DFT results

According to r2SCAN+U, Cr1 O6 Os1 Sr2 (P4/nnc) has a formation energy of -2.47 eV/atom.
According to DFT (PBEsol), wurtzite boron phosphide (P6₃mc) (+1.6% biaxial strain in the (11-20) plane) has a computed min. direct gap of 2.498 eV. In experiments on BP (F-43m), the smallest direct gap is 4.25 eV (film, photo- and electroreflectance).
At the DFT (PBEsol) level, C15 ZrZn2 (Fd-3m) shows a lattice constant a of 7.278 angstrom, a ρ_calc of 7.648 g/cm3, an average distance from each atom to its closest neighbor of 2.721 angstrom, a min. Zn–1NN distance of 2.573 angstrom and a longest Zn–X distance (X = first-shell neighbor) of 2.573 angstrom. Experiment gives ZrZn2 (Fd-3m) a = 7.39 Å (cubic) and a density of 7.16 g/cm³ (cubic).
At the HSE06@PBE level, the (100) surface of ZrO2 (P42/nmc) (5.4 Å film) shows a computed energy gap of 4.41 eV. In the lab, bulk ZrO2 (tetragonal, P42/nmc) shows a band gap of 5.8 eV.
At the r2SCAN meta-GGA level, bcc vanadium shows an average DOS within approximately ±0.4 eV of the Fermi level of 1.567 states/eV per atom.
According to r2SCAN+rVV10, Bi3O4Br (P2/c) has a ρ_calc of 8.34 g/cm3, an energy above the lowest-energy combination of other phases of 11 meV atom⁻¹ and an atomisation energy per atom of 3.91 eV/atom.
At the r2SCAN meta-GGA level, lithium aluminate (P4/nmm) shows a net spin moment of 0.00 μ_B/atom.
According to PBE+D3(BJ), SnS2 (I-42d) has a computed min. direct gap of 1.636 eV. Measurements on SnS2 (CdI2 type, P-3m1) find a smallest direct gap of 2.88 eV (single crystal, forbidden direct transitions, optical absorption).
According to PW91, AlB2-type titanium diboride has an average DOS within approximately ±0.2 eV of the Fermi level of 0.137 states/eV per atom.
According to a fit to the RPA's screening (on r2SCAN's bands), CsI (Fm-3m) has an inverse screening radius of 1.11 Å⁻¹.
According to DFT (PBEsol), hcp Mg (P63/mmc) (+1.5% biaxial strain in the (0001) plane) has an ab-plane electron-phonon resistivity at 300 K of 4.226 micro-ohm cm, a phonon-limited resistivity along the c axis at 300 K of 3.843 micro-ohm cm, a λep of 0.258 and a mean free path of electrons at 300 K of 24.61 nm. In experiments on unstrained Mg (P63/mmc), the resistivity is 3.94 μΩ cm (single crystal, along c, 300 K) and the electron–phonon coupling constant is 0.35 (recommended thermodynamic lambda). In experiments on unstrained Mg (hcp, P63/mmc), the resistivity is 4.53 μΩ cm (single crystal, in the basal plane).
According to DFT (PBEsol), ScRh3B (Pmmm) (remark: the magnetic order is undecided) has a net spin moment of 0.04 μ_B/atom.
According to r2SCAN meta-GGA, Ga1 Li2 Pd1 (F4̄3m) has a ρ_calc of 5.71 g/cm3, an energy above the lowest-energy combination of other phases of -22 meV atom⁻¹, an atomisation energy per atom of 3.06 eV/atom and a DOS(EF) of 0.34 per eV per atom.
At the PBE+D3(BJ) level, a two-dimensional (2D) nanosheet of beta-indium monoselenide (1 layer) shows an energy of cleavage of 0.30 J m-2.
According to r2SCAN meta-GGA, Au5 Gd1 Mg1 (I4̄m2) has a largest atomic magnetic moment of 7.10 μ_B, a net magnetization of 0.63 T, an absolute DOS spin polarization at EF of 7 % and a ferromagnetic stabilization energy relative to the lowest competing magnetic order of 7 meV per magnetic atom.
According to DFT (PBEsol), WCrO4 (P-421m) (-1.5% biaxial strain in the (110) plane) has a lattice constant a of 4.664 angstrom, a lattice constant c of 5.454 angstrom, a ρ_calc of 8.394 g/cm3, an average distance from each atom to its closest neighbor of 1.900 angstrom, a min. O–1NN distance of 1.838 angstrom and a longest O–X distance (X = first-shell neighbor) of 2.031 angstrom.